DFT results

Formula & Space group & System & Functional & Volume [Å³/atom] & observed \\
\hline
As2SSe2 & R-3m, No. 166 & - & r²SCAN+D3(BJ) & 22.0 & - \\
BaCdO2 & P3121 & - & BEEF-vdW & 20.7 & BaCdO2 (Pnma): volume 16.86 Å³/atom (diffraction) \\
Cs2NaFeF6 & Fm-3m & - & r²SCAN+U & 16.6 & volume 16.68 Å³/atom (diffraction) \\
AlTa2TiC2 & P6_3/mmc, No. 194 & - & r2SCAN & 12.9 & - \\
Pt3RhGe4 & Pm, No. 6 & - & r2SCAN & 16.0 & - \\
Th4GeAsSe2 & P2/m, No. 10 & - & r²SCAN+rVV10 & 26.8 & - \\
Al2Na2Te3S & C2, No. 5 & - & r²SCAN+rVV10 & 29.8 & - \\
Mg2Ba2GeSi & P-6m2, No. 187 & - & r2SCAN & 30.7 & - \\
RhSr4H7 & C2/m, No. 12 & - & r2SCAN & 17.1 & - \\
B4P2AsSb & P-4m2, No. 115 & -1.5% uniaxial strain parallel to [001] & PET-MAD-S 1.6 (machine-learned potential) & 13.5 & - \\
Zr3NiPt2 & Cmcm & - & r2SCAN & 18.3 & - \\
ZrHf4Se8Te2 & P3m1, No. 156 & - & r²SCAN+rVV10 & 26.4 & - \\
Ta2GeB & P6_3/mmc, No. 194 & - & N12 & 14.4 & - \\
Sr2Ga7Ge & P-4m2 & - & r²SCAN+rVV10 & 20.9 & - \\
Ni2Fe3 & P4/mmm, No. 123 & -0.8% uniaxial strain parallel to [100] & r2SCAN & 11.3 & - \\
AuAg2 & C2/m & -2.25% biaxial strain in the (001) plane & r²SCAN+D3(BJ)-ATM & 16.9 & - \\